DFT results

With SOGGA, we obtain for the (100) surface of Cs2TlCl5 (I4mm) (11.6 Å film) (remark: doubtful: it includes the strain energy of another functional's geometry) a surface energy of 0.09 J/m2. With DFT-PBEsol, we obtain for tetragonal Ag<sub>2</sub>AlBO<sub>4</sub> (I-4) a volume of 10.8 Å³/atom. With r2SCAN+rVV10, we obtain for body-centered cubic Mo (110) on antifluorite Rh<sub>2</sub>P (110) a work of separation of 4.37 J/m², a shortest distance across of 2.58 Å and a contact potential of -0.23 eV. With DFT-r2SCAN, we obtain for Hf6Ga2Al (P-62m) an electrons per atom (filled shells, Al 3p) of 2.5 and a band centre from the Fermi level (filled shells, Al 3p) of -2.08 eV. With DFT-r2SCAN, we obtain for tetragonal Ba<sub>2</sub>Ge<sub>4</sub>NiZn<sub>3</sub> (P-4m2) a plasma frequency of 4.15 eV, a rms Fermi velocity of 5.96 ×10⁵ m/s, a resistivity times mean free path of 18.7 ×10⁻¹⁶ Ω m², a lowest plasma frequency of 2.61 eV, a highest plasma frequency of 4.74 eV and a resistivity times mean free path along best axis of 14.5 ×10⁻¹⁶ Ω m². Calculations on orthorhombic Cr<sub>3</sub>Ir<sub>2</sub>Rh<sub>3</sub> (Immm) with DFT-r2SCAN yield an interband ε2 (0.5 eV) of 117, an interband ε2 (0.75 eV) of 95, an interband ε2 (1 eV) of 72, an interband ε2 (1.25 eV) of 56, an interband ε2 (1.5 eV) of 46 and an interband ε2 (2 eV) of 34. With AM05, we obtain for rhombohedral BaCuGaPd (R3m) a formation energy of -0.43 eV/atom. With DFT-PBEsol, we obtain for cubic copper selenophosphate (Cu<sub>3</sub>PSe<sub>4</sub>) (P-43m) a volume of 20.1 Å³/atom. In experiments on Cu3PSe4 (Pmn21), the volume is 20.39 Å³/atom (diffraction). With r2SCAN+rVV10 with HSE06 band edges, we obtain for Fm-3m ZrN(100) on Fm-3m NaI(100) (remark: this method failed a lab check: a barrier's change between two metals on one substrate) an electron barrier of 0.13 eV and a hole barrier of 4.34 eV. Calculations on p-type conduction in tetragonal copper zinc tin sulfide (Cu<sub>2</sub>ZnSnS<sub>4</sub>) (I-42m) with r2SCAN + SOC (remark: The undoped crystal's own electrons and holes change the coefficient by 10 μV/K or more up to 10¹⁹ per cm³ at 600 K and up to 10²⁰ at 900 K, and the second set's often at heavier doping and lower temperature too. Those values, of which some even have their sign reversed, hang on the gap, and on giving electrons and holes the same relaxation time. r2SCAN usually makes a gap too narrow. HSE06 gives these bands a gap of 1.16 eV) yield a highest power factor over relaxation time (with a coefficient of at least 100 microvolt per K, 300 K) of 14 ×10¹⁰ W/(m K² s). With DFT-PBEsol, we obtain for monoclinic Al<sub>8</sub>Ta<sub>2</sub>W (C2/m) (-2% uniaxial strain parallel to [001]) a volume of 15.4 Å³/atom. With DFT-PBEsol, we obtain for rhombohedral CaSeTe<sub>3</sub>Zn<sub>3</sub> (R3m) (biaxially strained by +1.6% in the (0001) plane, cell otherwise fixed) (remark: without LO-TO splitting) a highest zone-center phonon of 220 cm-1. With r2SCAN + SOC, we obtain for SeIBr (Cm) a valence spin splitting of 44 meV, a valence spin splitting coefficient α of 0.48 eV Å and a conduction spin splitting of 25 meV. With DFT-HSE06, we obtain for monoclinic AgNa<sub>3</sub>Se<sub>6</sub>Zr<sub>2</sub> (C2/m) a theoretical least direct gap of 1.74 eV and a theoretical band gap with spin-orbit coupling of 1.73 eV. Calculations on monoclinic O<sub>6</sub>SbScSr<sub>2</sub> (C2/m) with DFT-r2SCAN yield an electron Frohlich coupling of 2.37, an electron polaron binding of 161 meV, an electron polaron mass of 0.97 m_e and a mean longitudinal polar phonon of 66 meV. With r2SCAN+rVV10, we obtain for RbYS2 (R-3m) (remark: without LO-TO splitting) a highest zone-center phonon of 277 cm-1. Calculations on Er<sub>Zr</sub> in cubic zirconium tungstate (P2<sub>1</sub>3) with r2SCAN with HSE06 band edges yield a unpaired electrons outside 4f shells (charge +1) of 0.00, a unpaired electrons outside 4f shells (charge 0) of 1 and a unpaired electrons outside 4f shells (charge -1) of 0.00. Calculations on a random mixed crystal of GaSb<sub>0.756</sub>P<sub>0.244</sub> (F-43m) with DFT-HSE06 yield a theoretical band gap with spin-orbit coupling of 0.86 eV and a theoretical gap bowing of 1.81 eV. Calculations on CsNiRhBr6 (P312) with r2SCAN+U+rVV10 yield an electron effective mass of 6.90 m_e. With r2SCAN+rVV10, we obtain for Sr4PI5 (C2/m) a volume of 40.3 Å³/atom. With HISS, we obtain for the (110) face of tetragonal CuRh<sub>4</sub>Zr<sub>5</sub> (P4/mmm) (7.0 Å slab) a theoretical band gap of 0.00 eV. With DFT-r2SCAN, we obtain for orthorhombic Ba<sub>2</sub>N<sub>3</sub>Nb (Cmce) a gap slope with pressure of -4.3 meV/GPa, a theoretical gap slope with log volume of 0.30 eV, a theoretical least direct gap slope with log volume of 0.43 eV and a hydrostatic bulk modulus of 68.6 GPa. With DFT-r2SCAN, we obtain for orthorhombic AuGd (Cmcm) a theoretical band gap with spin-orbit coupling of 0.00 eV. With r2SCAN+rVV10, we obtain for Rb2Li2PuSe4 (C2/m) a mean Bader charge (Rb) of 0.80 e, a mean Bader charge (Li) of 0.87 e, a mean Bader charge (Pu) of 1.83 e and a mean Bader charge (Se) of -1.29 e. With DFT-HSE06, we obtain for tetragonal AgAu<sub>3</sub> (I4/mmm) a theoretical band gap of 0.00 eV. With DFT-r2SCAN, we obtain for the V<sub>O</sub>–C<sub>Si</sub> center in low quartz (silicon dioxide) a binding energy (positive if they attract) (C_Si(0) + v_O(-1) → C_Si–v_O(-1)) of 1.92 eV. With r2SCAN+D3(BJ), we obtain for orthorhombic AlGa<sub>3</sub>NP<sub>3</sub> (Amm2) a volume of 17.4 Å³/atom. Calculations on trigonal CaCs<sub>3</sub>F<sub>9</sub>Zn<sub>2</sub> (P-3m1) with DFT-HSE06 yield a theoretical least direct gap of 7.44 eV and a theoretical band gap with spin-orbit coupling of 7.43 eV. Calculations on RbBiIn2Cl6 (R3) with DFT-HSE06 yield a volume of 36.9 Å³/atom. With Boltzmann equation in PET-MAD, on a structure that the potential relaxed and DFT didn't, we obtain for tetragonal Cu<sub>2</sub>SiTe<sub>4</sub>Zn (I-4) (temperature: 300) a mean lattice thermal conductivity at 300 K by the Boltzmann equation in a learned potential of 9.16 W/(m K), a lattice thermal conductivity in its best direction at 300 K by the Boltzmann equation in a learned potential of 9.43 W/(m K), a lattice thermal conductivity in its worst direction at 300 K by the Boltzmann equation in a learned potential of 9.03 W/(m K), a ratio of the best direction's lattice thermal conductivity to the worst's at 300 K by the Boltzmann equation in a learned potential of 1.04, a mean lattice thermal conductivity with one isotope of each element at 300 K by the Boltzmann equation in a learned potential of 9.37 W/(m K) and a mean width of the phonons, as a share of their frequency, at 300 K by the Boltzmann equation in a learned potential of 1.13 %. With DFT-r2SCAN, we obtain for rhombohedral CeK<sub>2</sub>O<sub>12</sub>W<sub>3</sub> (R-3m) a formation energy of -2.52 eV/atom. Calculations on orthorhombic YF<sub>3</sub> (010) on a cubic Li<sub>2</sub>AgSb (100) substrate, lattice match 2 with r2SCAN+rVV10 with HSE06 band edges yield a valence offset (film less substrate) of -8.21 eV and a conduction offset (film less substrate) of 1.44 eV.